| Crystal | Symmetry | System | Method | Remark | Result | observed |
|---|---|---|---|---|---|---|
| tetragonal RbMnCl3 | P4/mbm | 120-degree spiral spin configuration | LDA+U | - | largest spin moment on one atom 4.560 μB; energy relative to the parallel start -17.00 meV per Mn atom | RbMnCl3 (phase not stated): ordered moment = 3.9 μB (for Mn, 4.2 K, from (100)+(003)+(101) magnetic lines, neutron diffraction) |
| tetragonal VCr7 | P4/mmm | - | HSE12 | - | calculated band gap 0.0 eV | - |
| rhombohedral LaCeAl2O6 | R32 | - | r2SCAN+U | - | calculated least direct gap 2.00 eV | - |
| Sc3ZrSb4 | Cmmm | - | r2SCAN+rVV10 | - | plasma frequency 3.63 eV; rms Fermi velocity 6.40 ×10⁵ m/s; resistivity times mean free path 24.1 ×10⁻¹⁶ Ω m²; lowest plasma frequency 3.55 eV; highest plasma frequency 3.67 eV; resistivity times mean free path along best axis 23.5 ×10⁻¹⁶ Ω m² | - |
| monoclinic Sr3Au4Al2 | C2/m | - | LDA | - | density of states within about 0.2 eV of the Fermi level 0.564 states/eV per atom | - |
| rhombohedral PbSi7 | R3 | - | GGA-PBEsol | - | density of states within about 0.2 eV of the Fermi level 0.175 states/eV per atom; shear modulus (Hill average) 48.84 GPa; Young's modulus (Hill average) 119.3 GPa; elastic constant C11 131.9 GPa; elastic constant C12 38.01 GPa; elastic constant C13 41.24 GPa | - |
| monoclinic Bi4Ti3O12 | - | O-site F, 2a site, fractional coordinates 0.57, 0.46, 0.67, growth limit where the defect forms most readily | r2SCAN with HSE06 band edges | further charges may be stable | formation energy with Fermi level in mid gap -0.27 eV | - |
| rhombohedral CuNO3 | R-3c | - | GGA-PBEsol | without LO-TO splitting | highest zone-center phonon frequency 1256 cm⁻¹ | - |
| Ba2CrO5 | C2/m | (001) surface, ending in O over CrO, from the bulk band edges | HSE | - | surface ionization energy 6.1 eV | - |
| CuGaCr4S8 | F-43m | - | r2SCAN and HSE06 | - | strongest infrared line 334 cm-1; strongest infrared line's intensity 1557 km/mol; total infrared intensity 3488 km/mol; highest polar longitudinal frequency 396 cm-1 | - |
| hexagonal ReB2 | P63/mmc | - | HISS | - | lowest optical phonon at the zone centre (negative if imaginary) 38.48 cm⁻¹ | - |
| monoclinic CoP2 | P21/c | - | r²SCAN | - | hole Frohlich coupling 0.177; hole polaron binding 9.4 meV; hole polaron mass 0.59 m_e; mean longitudinal polar phonon 53 meV | - |
| monoclinic Li3P11 | Cm | - | r²SCAN | - | nearest neighbours (P–P) 2.17 Å; nearest neighbours (Li–P) 2.49 Å | - |
| Sn in place of Ga at the interface of Pt(110) on β-Ga2O3(100) | - | 0.94×10¹⁴ per cm² | r²SCAN | the reference site may not be converged; an idealized interface; this method failed its lab check on Si and Ge | segregation energy (from the interior of β-Ga2O3) -1.34 eV | - |
| trigonal Zn2SeS | P3m1 | - | r2SCAN shifted to the HSE06 gap | - | calculated onset above band gap 0.08 eV; onset of direct absorption at 10 per μm 4.19 eV; direct absorption at 589 nm 0.00 per μm; efficiency of an ideal solar cell 0.5 μm thick by direct absorption 7.6 % | - |
| orthorhombic BaCoGe | Cmme | - | r2SCAN+rVV10 | - | plasma frequency 2.20 eV; rms Fermi velocity 3.25 ×10⁵ m/s; resistivity times mean free path 35.2 ×10⁻¹⁶ Ω m²; lowest plasma frequency 1.21 eV; highest plasma frequency 2.99 eV; resistivity times mean free path along best axis 20.7 ×10⁻¹⁶ Ω m² | - |
| hexagonal V4AuSiC2 (11-20) surface | P-6m2 | 7.3 Å thick film | r2SCAN+SOC | doubtful: it includes the strain energy of another functional's geometry | surface energy 2.7 J/m² | - |
| Tl3AsS3 | R3m | temperature: 600, bands: hse06, carriers: electrons, doping: 19 | r2SCAN's bands fitted to HSE06's (with spin-orbit coupling) | - | band gap of the bands used, in HSE06 with spin-orbit coupling 1.44 eV | - |
| triclinic BaFe(CO3)2 | P-1 | - | r2SCAN+U | - | elastic constant (C11) 169 GPa; elastic constant (C12) 80.7 GPa; elastic constant (C13) 55.1 GPa; elastic constant (C22) 155 GPa; elastic constant (C23) 45.9 GPa; elastic constant (C33) 69.3 GPa | - |
| rhombohedral LiNO3 | R-3c | - | r²SCAN | - | net magnetic moment 0.0 μB per atom | - |
| Sc2GeO5 | C2/c | - | Meep, on r2SCAN with the gap of HSE06 | - | efficiency of a flat lens's zone at 365 nm 45.7 % | - |
| tetragonal HfRh2Zn | I4/mmm | cell parameters taken from TaRh2Zn | GGA-PBEsol | - | lowest optical phonon at the zone centre (negative if imaginary) 146.9 cm⁻¹ | - |
| monoclinic RbKPoSe4 | Cm | - | r2SCAN+rVV10 | - | field gradient Vzz (Rb) -2.36 ×10²¹ V/m²; field gradient's asymmetry (Rb) 0.77; quadrupole coupling size (Rb) 7.63 MHz; highest NQR line (Rb) 4.17 MHz; field gradient Vzz (K) -0.84 ×10²¹ V/m²; field gradient's asymmetry (K) 0.71 | - |
| rhombohedral MgMn3Br8 | R-3m | - | r2SCAN+U+rVV10 | - | mean spins with what they induce (Mn) 5 μB | - |
| orthorhombic CsCe2CuTe4 | Cmcm | - | r2SCAN+rVV10 | - | net magnetic moment 0.0 μB per atom | - |
| magnesiochromite (MgCr2O4) | - | (100) surface plane, terminated by a half-occupied layer of Cr, with 2 O beneath, from the bulk band edges | HSE | - | surface ionization energy 7.8 eV | - |
| tetragonal ZrFe4B2 | P42/mnm | - | r²SCAN | - | log moment slope with log volume 1.25; hydrostatic bulk modulus 186 GPa | - |
| triclinic MnIn2S2Se2 | P1 | - | SevenNet-l3i5 (machine-learned potential) | - | volume 27 Å³ per atom | - |
| cubic Fe3Si | Pm-3m | - | r²SCAN | - | site moments (Fe) 2.65 μB; site moments (Si) -0.16 μB | Fe3Si (Fm-3m): ordered moment = 2.2 μB (for Fe) |
| ZnYSn2 | P4/mmm | - | GGA-PBEsol | - | elastic Debye temperature 227.9 K | - |
| cubic double perovskite Sr2CrTaO6 | - | - | r2SCAN+U | - | volume 12 Å³ per atom | - |
| orthorhombic Cu4Au2Al | Cmmm | - | r²SCAN | - | resistivity times mean free path along worst axis 13.1 ×10⁻¹⁶ Ω m² | - |